formula & space group & experimental value & theory & remark & mean Grüneisen parameter at 300 K \\
\hline
Pb & Fm$\bar{3}$m & Grüneisen parameter 2.65 (298 K, from compiled expansion) & DFT-PBEsol & doubtful & 2.348 \\